{"formula": "AlAs₃Ga₃P", "sg": "P3m1, #156", "xc": "HSE06 hybrid DFT", "volume [Å³/atom]": 22.3}
{"formula": "AgBr₆KMn₂", "sg": "C2/c, #15", "xc": "r²SCAN+U+rVV10", "volume [Å³/atom]": 31.7}
{"formula": "Ac₂AlO₆Rh", "sg": "Fm3̄m, #225", "xc": "r2SCAN meta-GGA", "volume [Å³/atom]": 12.1}
{"formula": "Ga₂Se₃", "sg": "P2₁/c, #14", "xc": "r²SCAN+rVV10", "volume [Å³/atom]": 26.1, "experimental value": "Ga2Se3 (Cc): volume = 24.56 Å³/atom (diffraction)"}
{"formula": "Ga₂GeTe₃", "sg": "R3m, #160", "xc": "optB86b-vdW", "volume [Å³/atom]": 30.2}
{"formula": "Bi₅O₁₂Y₃", "sg": "I4̄3m, #217", "xc": "r2SCAN meta-GGA", "volume [Å³/atom]": 16.6}
{"formula": "Cu4SiGeSe6", "sg": "Cm", "xc": "PET-OMat-S (machine-learned potential)", "volume [Å³/atom]": 21.8}
{"formula": "GeLaPtY", "sg": "Amm2, #38", "xc": "GGA-PBEsol", "volume [Å³/atom]": 23.8}
{"formula": "Ba₃CaMg", "sg": "Cmcm, #63", "xc": "r²SCAN+SOC", "volume [Å³/atom]": 51.7}
{"formula": "B₂HfNb₂Ru₅", "sg": "Cmmm, #65", "xc": "r2SCAN meta-GGA", "volume [Å³/atom]": 13.5}
{"formula": "Cu2Au5Ga2", "sg": "C2/m", "xc": "r2SCAN meta-GGA", "volume [Å³/atom]": 16.3}
{"formula": "Cl₆CsNaRu", "sg": "C2, #5", "xc": "r²SCAN+rVV10", "volume [Å³/atom]": 31.9}
{"formula": "FeNb₂PtSn₂", "sg": "I4̄2d, #122", "case": "-3% (100) biaxial strain", "xc": "r²SCAN+rVV10", "volume [Å³/atom]": 18.1}
{"formula": "GeMo₆Si", "sg": "Pm3̄, #200", "xc": "HSE03", "volume [Å³/atom]": 14.6}
{"formula": "HfIr₂Sc", "sg": "Immm, #71", "xc": "SG4", "volume [Å³/atom]": 16.6}
{"formula": "AlAsPSb", "sg": "Cm, #8", "xc": "MACE-MPA-0 (machine-learned potential)", "volume [Å³/atom]": 25.2}
{"formula": "Bi₂BrS₄Sb", "sg": "C2/m, #12", "xc": "r²SCAN+rVV10", "volume [Å³/atom]": 24.6}
{"formula": "Cu₂S₄SnZn", "sg": "I4̄, #82", "case": "ε_[110] = -3.6%, uniaxial", "xc": "GGA-PBEsol", "volume [Å³/atom]": 19.2, "experimental value": "unstrained Cu2S4SnZn (I-4): volume = 20.02 Å³/atom (293 K, diffraction)"}
{"formula": "akimotoite (MgSiO3)", "sg": "R-3", "xc": "rigid-ion Morse (force field)", "volume [Å³/atom]": 9.3, "experimental value": "volume = 8.75 Å³/atom (diffraction)"}
{"formula": "Ti3SnO", "sg": "Pm-3m", "xc": "MS-B86bl", "remark": "doubtful", "volume [Å³/atom]": 15.0}
{"formula": "Ge₂MoSi₂W", "sg": "Cmmm, #65", "xc": "GGA-PBEsol", "volume [Å³/atom]": 14.1}
{"formula": "SrMg2Sn2", "sg": "I4/mmm", "case": "+2.4% uniaxial strain along [110]", "xc": "rev-vdW-DF2", "volume [Å³/atom]": 28.2}
{"formula": "AgIn₂La", "sg": "Cmcm, #63", "xc": "r2SCAN meta-GGA", "volume [Å³/atom]": 25.2}
{"formula": "Ti2NiRh5", "sg": "Pbam", "xc": "r2SCAN meta-GGA", "volume [Å³/atom]": 13.6}
{"formula": "AgO₁₃P₄Ta", "sg": "P2₁2₁2₁, #19", "xc": "r2SCAN meta-GGA", "volume [Å³/atom]": 13.5, "experimental value": "volume = 13.36 Å³/atom (diffraction)"}
{"formula": "RhSnV₆", "sg": "Pm3̄, #200", "xc": "r2SCAN meta-GGA", "volume [Å³/atom]": 14.3}
{"formula": "Na2BaSiS4", "sg": "I-42m", "xc": "r2SCAN meta-GGA", "volume [Å³/atom]": 24.6}
{"formula": "Ba₂O₆TaY", "sg": "C2/m, #12", "xc": "MACE-MPA-0 (machine-learned potential)", "volume [Å³/atom]": 15.6}
{"formula": "Bi₂Na₃Se₆Tb", "sg": "C2/m, #12", "xc": "r²SCAN+rVV10", "volume [Å³/atom]": 26.0}
{"formula": "C₁₁H₁₇NO₃S", "sg": "P1̄, #2", "xc": "r²SCAN+rVV10", "volume [Å³/atom]": 8.7}
{"formula": "AlNi₄Ti₂Zn", "sg": "P3̄m1, #164", "xc": "optB88-vdW", "volume [Å³/atom]": 13.3}
{"formula": "As₂CdMg₂", "sg": "Ibca, #73", "xc": "r2SCAN meta-GGA", "volume [Å³/atom]": 24.3}